Calculated properties

monoclinic GaAl3PAs3 [No. 8] by HSE06 => ΔHf -0.60 eV per atom
trigonal InGaSTe [No. 156] by SG4 (remark: doubtful: it includes the strain energy of another functional's geometry) => ΔHf -0.32 eV per atom
K3MgCoBiO6 [C2] by MS1 (remark: doubtful: it includes the strain energy of another functional's geometry) => ΔHf -1.49 eV per atom
BaPr2CoS5 [I4/mcm] by r2SCAN => ΔHf -2.00 eV per atom
Y3Ag5 [P-62m] by r2SCAN => ΔHf -0.25 eV per atom
Heusler Ru2MnGa [No. 225] by BEEF-vdW, with its ensemble's spread => ΔHf -0.27 eV per atom
EuVO4 [I41/a] by r2SCAN => ΔHf -2.97 eV per atom
monoclinic Fe2Rh3Si [No. 10] by r2SCAN => ΔHf -0.48 eV per atom
rhombohedral TiIn2AlO6 [No. 146] by LDA (remark: doubtful: it includes the strain energy of another functional's geometry) => ΔHf -2.57 eV per atom
D019 YAl3 [P63/mmc] by PET-OMATPES (a learned potential that was trained on r²SCAN), at its own relaxed structure and not DFT's => ΔHf -0.47 eV per atom; vs lab value: formation enthalpy -185.6 kJ/mol (Calvet calorimetry)
tetragonal MgSc2Zr2N5 [No. 139] by PBEsol => ΔHf -1.84 eV per atom
orthorhombic ScHf2Rh [No. 71] by r2SCAN => ΔHf -0.47 eV per atom
tetragonal La2Ir3PdGa4 [No. 115] by r2SCAN => ΔHf -0.83 eV per atom
InBiTeSe [R3m], 1 + 1 superlattice by LDA => ΔHf -0.30 eV per atom
orthorhombic Rb2LiAlAs2 [No. 72] by r²SCAN+rVV10 => ΔHf -0.78 eV per atom
orthorhombic MnCoAl2 [No. 63] by r2SCAN => ΔHf -0.30 eV per atom